DFT results

Q: What does a learned potential, on a structure that the potential relaxed and DFT didn't give for Ca<sub>3</sub>Pd<sub>13</sub>Sb<sub>2</sub> in P4/mmm?
A: The equilibrium volume V<sub>0</sub> from ML force field relaxation only (no DFT relaxation) is 17.35 Å³/atom, the MLIP formation energy (MLIP-relaxed structure, no DFT relaxation) is -0.543 eV atom⁻¹ and the machine-learned force field energy above the hull of competing phases (MLFF-optimised geometry, not optimised by DFT) is 34 meV atom⁻¹.

Task: estimate the DFT (r2SCAN) result for melilite-type Ca<sub>2</sub>ZnGe<sub>2</sub>O<sub>7</sub>.
Answer: calculated density 4.10 g/cc, energy above the convex hull of competing phases 29 meV atom⁻¹ and cohesive energy (E<sub>coh</sub>) 5.13 eV atom⁻¹

Task: estimate the DFT (r2SCAN) result for Li<sub>3</sub>RhO<sub>3</sub> in P-31c.
Answer: net magnetization 0.0 μB/atom

Q: What does r²SCAN+rVV10 give for Be<sub>3</sub>ONF in R3m?
A: The calculated density is 2.92 g/cc, the energy above the convex hull of competing phases is 21 meV atom⁻¹ and the cohesive energy (E<sub>coh</sub>) is 5.76 eV atom⁻¹.

Q: What does r²SCAN+rVV10 give for Sr3UO6 in P21/c?
A: The mean atomic volume is 16 Å³/atom.
In the lab, it shows a volume of 16.09 Å³/atom (diffraction).

Q: What does DFT (PBEsol) give for LaPtCu in P63/mmc?
A: The fully quasi-harmonic average linear thermal expansivity at 300 K using the PBEsol functional is 9.7 ppm/°C and the magnitude ratio of negative to positive mode contributions to the CTE at 300 K (PBEsol) is 4 %.

Q: What does r²SCAN, of the electrons alone, at long wavelengths give for LiI in P6<sub>3</sub>mc?
A: The birefringence Δn is 0.010 and the refractive index (RI) is 1.752.
Experiment gives LiI (NaCl type, Fm-3m) a refractive index of 1.955 (at 589 nm, 291 K).

Q: What does DFT (r2SCAN) give for BaPt<sub>3</sub> in I4<sub>1</sub>/amd?
A: The net magnetization is 0.0 μB/atom.

Q: What does DFT (PBEsol) give for Cs<sub>3</sub>Bi in Fm-3m?
A: The average nearest-neighbour interatomic distance is 3.979 Å, the lattice parameter along the a axis is 9.190 Å and the mean bond length between the Cs site and its 8 nearest neighbours is 3.979 Å.
When it is measured, a = 9.31 Å (powder, X-ray diffraction).

Q: What does HSEsol give for double perovskite Cs<sub>2</sub>BiCuCl<sub>6</sub>?
A: The computed E<sub>g</sub>^dir is 3.25 eV, the calculated density is 4.44 g/cc and the energy above the convex hull of competing phases is 11 meV atom⁻¹.

Task: estimate the DFT (PBE) result for rock salt RbI in Fm-3m (remark: without LO-TO splitting).
Answer: maximum zone-center phonon frequency (no LO-TO splitting) 65 cm⁻¹
As measured, RbI (Fm-3m) has a highest zone-centre phonon of 76 cm⁻¹ (film, far-infrared transmission).

Q: What does phonons alone in r²SCAN, at 300 K give for Li<sub>5</sub>BCH<sub>2</sub> in P-6m2?
A: The electron mean free path λ at 300 K (r2SCAN) is 13.3 nm.